Calculated properties

Crystal  Symmetry  Case  Functional  Remark  K$_0$ [GPa]  experiment
Sc4AsTe3  Cmmm  -  r²SCAN  -  71  -
SrCuAsF  P4/nmm  -  SevenNet-0 (machine-learned potential)  -  56  -
pyrite copper disulphide  -  -  r²SCAN  -  87  bulk modulus 98.8 GPa (powder, X-ray diffraction to 7 GPa)
Ni2Co(PO4)2  P21  -  r²SCAN+U  -  109  -
Hf$_5$Ga$_2$C$_3$ (hafnium gallium carbide)  R$\bar{3}$m  -  r²SCAN  -  161  -
cubic strontium manganese trioxide  -  -  r²SCAN  -  193  SrMnO3 (4-layer polytype, P63/mmc): bulk modulus 115.6 GPa (powder, synchrotron XRD in diamond anvil cell)
TaFeGe  P-62m  -  r²SCAN  -  190  -
intermetallic Fe$_6$GaCd  P4/mmm  -  PET-OMat-S (machine-learned potential)  doubtful: the cell is unstable against strain in DFT  129  -
Y3ReO7  C2221  -  r²SCAN  -  154  -
Cs$_2$AgHgCl$_6$ (cesium silver mercury chloride)  I4/mmm  -  r²SCAN+rVV10  -  22  -
SrScIO6  P312  -  r²SCAN  -  92  -
Cs2LuScSe4  R-3m  -  GGA-PBEsol  -  41  -
B2 europium monoselenide  -  -  r²SCAN+rVV10  -  54  EuSe (Fm-3m): bulk modulus 52 GPa (298 K)
zinc-blende aluminium antimonide  -  lattice parameters and atomic positions from r2SCAN+rVV10  RPA  -  58  bulk modulus 58.2 GPa (zincblende)
La3Re2O9  P-1  -  r²SCAN+rVV10  -  150  -
MgScZrN$_3$ (magnesium scandium zirconium nitride)  Cmcm  -  r²SCAN  -  202  -
Pb$_2$CdSnTe$_4$ (lead cadmium tin telluride)  R$\bar{3}$m  -  GGA-PBEsol  -  48  -
Ca4PCl5  C2/m  -  GGA-PBEsol  -  23  -
DyHf4N6  Cmcm  -  r²SCAN  -  230  -
HfGeS$_4$  Cmc2$_1$  -  r²SCAN+rVV10  -  33  -
intermetallic MgHfNi$_2$Bi$_2$  I$\bar{4}$2d  -  r²SCAN  -  99  -
NbFeB  P-62m  -  r²SCAN  -  238  -
Na$_3$Li$_2$Cu$_3$Ti$_4$O$_{12}$  C2/m  -  r²SCAN+U  -  111  -
TiV$_2$C$_3$ (titanium vanadium carbide)  Immm  -  r²SCAN  -  302  -